| compound | space group | theory | calculated minimum vertical gap between the valence and conduction bands [eV] | experimental value |
|---|---|---|---|---|
| silver chromium selenide (AgCrSe<sub>2</sub>) | R-3m | hybrid DFT (HSE06) | 1.54 | AgCrSe2 (R3m): smallest direct gap 0.84 eV (film, 100 nm, optical absorption edge) |